DFT results

D022 VAl3 in I4/mmm was studied in GGA-PBEsol, where its lowest optical phonon at the zone centre (negative if imaginary) equals 221.2 cm⁻¹, its mean linear thermal expansion coefficient at 300 K equals 10.05 10⁻⁶/K, its thermal expansion coefficient across the c axis at 300 K equals 9.683 10⁻⁶/K, its thermal expansion coefficient along the c axis at 300 K equals 10.78 10⁻⁶/K, its mean Grüneisen parameter at 300 K equals 1.542 and its heat capacity at constant pressure at 300 K equals 87.64 J/(mol K). Within PET-OMAD-S (machine-learned potential), L12 AuAg₃ in Pm3̄m is found to have a lowest optical phonon at the zone centre (negative if imaginary) of 104.0 cm⁻¹, a mean linear thermal expansion coefficient at 300 K of 15.48 10⁻⁶/K, a mean Grüneisen parameter at 300 K of 2.353, a heat capacity at constant pressure at 300 K of 100.36 J/(mol K) and an entropy at 298.15 K of 167.52 J/(mol K). Within PBEsol, harmonic, LiNbN2 in P21/m is found to have a ratio of the lowest phonon gap's upper edge to its lower (1 if there is no gap) by PBEsol of 1, a zero-point energy by PBEsol of 70.3 meV per atom, a vibrational entropy at 298 K by PBEsol of 70.0 J/(mol K) and a harmonic heat capacity at 298 K by PBEsol of 74.4 J/(mol K). intermetallic Hf₂TcIn in P4/mmm was studied in r2SCAN, harmonic, where its ratio of the lowest phonon gap's upper edge to its lower (1 if there is no gap) by r2SCAN equals 1, its zero-point energy by r2SCAN equals 25.3 meV per atom and its vibrational entropy at 298 K by r2SCAN equals 150.8 J/(mol K). aluminum gallium phosphide (AlGaP₂) in P4̄m2 was studied in GGA-PBEsol, where its mean linear thermal expansion coefficient at 300 K equals 3.857 10⁻⁶/K, its mean Grüneisen parameter at 300 K equals 0.573, its heat capacity at constant pressure at 300 K equals 85.04 J/(mol K) and its entropy at 298.15 K equals 95.12 J/(mol K). Within r2SCAN, harmonic, at constant volume, xenotime yttrium phosphate (YPO4) is found to have a harmonic heat capacity at 298 K by r2SCAN of 98.4 J/(mol K). In experiments on it, the heat capacity is 99.24 J/(mol K) (298.15 K, experimental value quoted from Gavrichev et al. 2010). Within PET-MAD, harmonic (on a structure that the potential relaxed and DFT didn't), Tl₃Sb₄O₁₂ in R3̄ is found to have a ratio of the lowest phonon gap's upper edge to its lower (1 if there is no gap) by a learned potential of 1.08, a zero-point energy by a learned potential of 62.3 meV per atom, a vibrational entropy at 298 K by a learned potential of 456 J/(mol K) and a harmonic heat capacity at 298 K by a learned potential of 367 J/(mol K). CsCl-type CsBr in Pm-3m was studied in DFT-LDA, where its mean linear thermal expansion coefficient at 300 K equals 37.13 10⁻⁶/K, its mean Grüneisen parameter at 300 K equals 2.058, its heat capacity at constant pressure at 300 K equals 52.80 J/(mol K) and its entropy at 298.15 K equals 108.40 J/(mol K). In experiments on it, the linear thermal expansion coefficient is 47.1 10⁻⁶/K (283 K), the Grüneisen parameter is 1.984 (CsCl type, single crystal, 298 K, ultrasonic pulse), the heat capacity is 51.8 J/(mol K) (CsCl structure, 300 K) and the standard entropy is 113.1 J/(mol K) (298.15 K, evaluated compilation). thallium barium telluride (Tl₂BaTe₂) in P3̄m1 (element: Ba) was studied in PET-MAD, harmonic (on a structure that the potential relaxed and DFT didn't), where its ratio of the lowest phonon gap's upper edge to its lower (1 if there is no gap) by a learned potential equals 1, its zero-point energy by a learned potential equals 12.3 meV per atom, its vibrational entropy at 298 K by a learned potential equals 283.5 J/(mol K), its harmonic heat capacity at 298 K by a learned potential equals 123.5 J/(mol K), its mean frequency of Ba's vibrations by a learned potential equals 80 cm⁻¹ and its root-mean-square displacement of Ba along one axis at 298 K by a learned potential equals 0.144 Å. Within GGA-PBEsol, barium cadmium arsenide (BaCd₂As₂) in C2/m is found to have a mean linear thermal expansion coefficient at 300 K of 13.97 10⁻⁶/K, a mean Grüneisen parameter at 300 K of 1.435, a heat capacity at constant pressure at 300 K of 123.50 J/(mol K) and an entropy at 298.15 K of 215.90 J/(mol K). Within GGA-PBEsol, 3R-copper aluminum oxide (CuAlO2) is found to have a mean linear thermal expansion coefficient at 300 K of 6.351 10⁻⁶/K, a mean Grüneisen parameter at 300 K of 1.117, a heat capacity at constant pressure at 300 K of 71.40 J/(mol K) and an entropy at 298.15 K of 65.64 J/(mol K). In experiments on it, the linear thermal expansion coefficient is 4.1 10⁻⁶/K (delafossite, along c, 298 to 1273 K) and the standard entropy is 67 J/(mol K) (298 K). Cu3AgI4 in P-43m was studied in GGA-PBEsol, where its mean linear thermal expansion coefficient at 300 K equals 12.59 10⁻⁶/K, its mean Grüneisen parameter at 300 K equals 1.170, its heat capacity at constant pressure at 300 K equals 197.60 J/(mol K) and its entropy at 298.15 K equals 374.96 J/(mol K). Within GGA-PBEsol, zirconium niobium carbide (ZrNbC₂) in P4/mmm is found to have a mean linear thermal expansion coefficient at 300 K of 5.874 10⁻⁶/K, a mean Grüneisen parameter at 300 K of 1.845, a heat capacity at constant pressure at 300 K of 75.84 J/(mol K) and an entropy at 298.15 K of 67.88 J/(mol K). NaLiSO₄ (lithium sodium sulfate) in I4̄ was studied in PBEsol, harmonic, where its ratio of the lowest phonon gap's upper edge to its lower (1 if there is no gap) by PBEsol equals 1.5, its zero-point energy by PBEsol equals 84.8 meV per atom and its vibrational entropy at 298 K by PBEsol equals 141.4 J/(mol K). potassium palladium carbide (K₂PdC₂) in P3̄m1 was studied in PET-OMAD-S (machine-learned potential), where its lowest optical phonon at the zone centre (negative if imaginary) equals 48.80 cm⁻¹, its mean linear thermal expansion coefficient at 300 K equals 21.75 10⁻⁶/K, its thermal expansion coefficient across the c axis at 300 K equals 37.13 10⁻⁶/K, its thermal expansion coefficient along the c axis at 300 K equals -9.000 10⁻⁶/K, its mean Grüneisen parameter at 300 K equals 1.147 and its heat capacity at constant pressure at 300 K equals 107.70 J/(mol K). Cd₃STe₂ in I4̄m2 was studied in GGA-PBEsol, where its lowest optical phonon at the zone centre (negative if imaginary) equals 30.45 cm⁻¹, its mean linear thermal expansion coefficient at 300 K equals 4.486 10⁻⁶/K, its mean Grüneisen parameter at 300 K equals 0.487, its heat capacity at constant pressure at 300 K equals 144.48 J/(mol K) and its entropy at 298.15 K equals 264.54 J/(mol K). Within PET-OMAD-S (machine-learned potential), YScTa2O8 in P2 is found to have a mean linear thermal expansion coefficient at 300 K of 3.208 10⁻⁶/K, a mean Grüneisen parameter at 300 K of 0.404, a heat capacity at constant pressure at 300 K of 229.1 J/(mol K) and an entropy at 298.15 K of 234.0 J/(mol K). CrReO₄F₂ in P1 was studied in PET-OMat, quasi-harmonic to first order, at constant pressure (on a structure that the potential relaxed and DFT didn't), where its heat capacity at constant pressure at 300 K by a learned potential equals 152.0 J/(mol K). Within PET-OMAD-S (machine-learned potential), rock salt rubidium iodide (RbI) is found to have a mean linear thermal expansion coefficient at 300 K of 44.58 10⁻⁶/K, a mean Grüneisen parameter at 300 K of 1.700, a heat capacity at constant pressure at 300 K of 52.96 J/(mol K) and an entropy at 298.15 K of 120.52 J/(mol K). As measured, it has a linear thermal expansion coefficient of 42 10⁻⁶/K (NaCl type), a Grüneisen parameter of 1.51 (300 K), a heat capacity of 53.2 J/(mol K) (298.15 K, evaluated compilation) and a standard entropy of 118.4 J/(mol K) (B1, 298.15 K). Within GGA-PBEsol, ZnTe (zinc telluride) (1.5 GPa) is found to have a mean linear thermal expansion coefficient at 300 K of 6.468 10⁻⁶/K, a mean Grüneisen parameter at 300 K of 0.761, a heat capacity at constant pressure at 300 K of 48.12 J/(mol K) and an entropy at 298.15 K of 80.90 J/(mol K). Experiment gives ZnTe (F-43m) at ambient pressure a heat capacity of 49.52 J/(mol K) (298.15 K, adiabatic calorimetry) and a standard entropy of 79.496 J/(mol K). Experiment gives ZnTe (zincblende, F-43m) at ambient pressure a linear thermal expansion coefficient of 8 10⁻⁶/K and a Grüneisen parameter of 0.07 (low-temperature limit, from thermal expansion). Within GGA-PBEsol, Zn4TeSe3 in P-43m is found to have a mean linear thermal expansion coefficient at 300 K of 7.676 10⁻⁶/K, a mean Grüneisen parameter at 300 K of 0.842, a heat capacity at constant pressure at 300 K of 191.28 J/(mol K), an entropy at 298.15 K of 300.40 J/(mol K) and a birefringence (extraordinary less ordinary index) of 0.000. Al₃P₂As in P3m1 was studied in PET-OMAD-S (machine-learned potential), where its lowest optical phonon at the zone centre (negative if imaginary) equals 70.94 cm⁻¹, its mean linear thermal expansion coefficient at 300 K equals 3.007 10⁻⁶/K, its thermal expansion coefficient across the c axis at 300 K equals 3.583 10⁻⁶/K, its thermal expansion coefficient along the c axis at 300 K equals 1.855 10⁻⁶/K, its mean Grüneisen parameter at 300 K equals 0.423 and its heat capacity at constant pressure at 300 K equals 127.50 J/(mol K). L12 Pd₃Sn in Pm3̄m was studied in PET-OMAD-S (machine-learned potential), where its lowest optical phonon at the zone centre (negative if imaginary) equals 114.2 cm⁻¹, its mean linear thermal expansion coefficient at 300 K equals 12.97 10⁻⁶/K, its mean Grüneisen parameter at 300 K equals 2.490, its heat capacity at constant pressure at 300 K equals 99.04 J/(mol K) and its entropy at 298.15 K equals 152.32 J/(mol K). As measured, it has a linear thermal expansion coefficient of 12.8 10⁻⁶/K (293 K). Within PBEsol, quasi-harmonic to first order, at constant pressure, with the electrons' part, if any, intermetallic Li₃PrBi₂ in P3̄m1 is found to have a heat capacity at constant pressure at 300 K by PBEsol of 142.2 J/(mol K). Within PET-OMAD-S (machine-learned potential), TaP (tantalum phosphide) in Fdd2 is found to have a mean linear thermal expansion coefficient at 300 K of 5.857 10⁻⁶/K, a mean Grüneisen parameter at 300 K of 1.510, a heat capacity at constant pressure at 300 K of 43.68 J/(mol K) and an entropy at 298.15 K of 50.42 J/(mol K). Within r2SCAN, harmonic, Ca2Pd2Zn in Immm (element: Zn) is found to have a ratio of the lowest phonon gap's upper edge to its lower (1 if there is no gap) by r2SCAN of 1, a zero-point energy by r2SCAN of 24.7 meV per atom, a vibrational entropy at 298 K by r2SCAN of 192.0 J/(mol K), a mean frequency of Zn's vibrations by r2SCAN of 134 cm⁻¹, a mean force constant of Zn by r2SCAN of 80 N/m and a root-mean-square displacement of Zn along one axis at 0 K by r2SCAN of 0.0485 Å. Within GGA-PBE, KF (potassium fluoride) in Fm3̄m is found to have a mean linear thermal expansion coefficient at 300 K of 36.23 10⁻⁶/K, a mean Grüneisen parameter at 300 K of 1.627, a heat capacity at constant pressure at 300 K of 50.00 J/(mol K) and an entropy at 298.15 K of 69.10 J/(mol K). In the lab, it shows a linear thermal expansion coefficient of 31.2 10⁻⁶/K (rocksalt, 293 K), a Grüneisen parameter of 1.45 (298.15 K, thermodynamic), a heat capacity of 48.98 J/(mol K) (298.15 K) and a standard entropy of 66.5 J/(mol K) (NaCl type, 298 K). Within a learned potential, harmonic, on a structure that the potential relaxed and DFT didn't, PbBi₂TeO₆ in Cmc2₁ is found to have a ratio of the lowest phonon gap's upper edge to its lower (1 if there is no gap) by a learned potential of 1.04, a zero-point energy by a learned potential of 49.8 meV per atom and a vibrational entropy at 298 K by a learned potential of 288 J/(mol K). B2 ruthenium aluminide (RuAl) was studied in GGA-PBEsol, where its mean linear thermal expansion coefficient at 300 K equals 7.826 10⁻⁶/K, its mean Grüneisen parameter at 300 K equals 1.820, its heat capacity at constant pressure at 300 K equals 45.86 J/(mol K) and its entropy at 298.15 K equals 50.96 J/(mol K). hafnium rhenium platinum silicide (Hf₉Re₃PtSi) in P6₃/mmc (element: Si) was studied in PET-MAD, harmonic, on a structure that the potential relaxed and DFT didn't, where its ratio of the lowest phonon gap's upper edge to its lower (1 if there is no gap) by a learned potential equals 1.6, its zero-point energy by a learned potential equals 25.3 meV per atom, its vibrational entropy at 298 K by a learned potential equals 536 J/(mol K), its mean frequency of Si's vibrations by a learned potential equals 309 cm⁻¹, its mean force constant of Si by a learned potential equals 163 N/m and its root-mean-square displacement of Si along one axis at 0 K by a learned potential equals 0.0458 Å. lanthanum iridium germanide (LaIrGe₂) in Cmcm (element: Ge) was studied in PBEsol, harmonic, at constant volume, where its harmonic heat capacity at 298 K by PBEsol equals 95.6 J/(mol K). Within PET-OMAD-S (machine-learned potential), L12 TiPd3 in Pm-3m is found to have a lowest optical phonon at the zone centre (negative if imaginary) of 139.4 cm⁻¹, a mean linear thermal expansion coefficient at 300 K of 12.39 10⁻⁶/K, a mean Grüneisen parameter at 300 K of 2.574, a heat capacity at constant pressure at 300 K of 97.56 J/(mol K) and an entropy at 298.15 K of 134.36 J/(mol K).